DFT (r2SCAN) run on Mg3MnNi8 (space group R3m, rhombohedral) finished: magnetisation = 0.57 T, spin polarisation at Fermi level = -51 %
DFT (r2SCAN) run on Ca5Cu (space group Pmma) finished: magnetisation = 0.040 T, spin polarisation at Fermi level = 15 %
DFT (r2SCAN) run on Mn3Al (space group I4/mmm, tetragonal) finished: magnetisation = 0.44 T, spin polarisation at Fermi level = -79 %
DFT (r2SCAN) run on K2Am3O6 (space group C2/m) finished: magnetisation = 0.97 T, spin polarisation at Fermi level = 100 %
DFT (r2SCAN) run on CaY3Fe (space group Pm-3m, cubic) finished: magnetisation = 0.005 T, spin polarisation at Fermi level = 24 %
DFT (r2SCAN) run on Ca7In3O2 (space group Cmmm) finished: magnetisation = 0.008 T, spin polarisation at Fermi level = -6 %
r2SCAN+rVV10 run on MnTiTe4 (space group P-3m1, trigonal) finished: magnetisation = 0.22 T, spin polarisation at Fermi level = 56 %
DFT (r2SCAN) run on NpF3 (space group P63/mmc) finished: magnetisation = 0.87 T
DFT (r2SCAN) run on CoPd3 (space group Pmm2, orthorhombic) finished: magnetisation = 0.62 T, spin polarisation at Fermi level = -73 % [experiment: CoPd3 (alloy, Fm-3m): saturation moment per atom 0.85 μB (magnetic induction)]
DFT (r2SCAN) run on TaNi5Rh2 (space group Pbam, orthorhombic) finished: magnetisation = 0.39 T, spin polarisation at Fermi level = -56 %
DFT (r2SCAN) run on FePt (iron platinum) (space group C2/m, monoclinic) finished: magnetisation = 1.46 T, spin polarisation at Fermi level = -59 % [experiment: FePt (P4/mmm): saturation magnetisation 1.43 T (298 K)]
DFT (r2SCAN) run on ZrFeRh4Zn2 (space group P4/mmm, tetragonal) finished: magnetisation = 0.44 T, spin polarisation at Fermi level = 9 %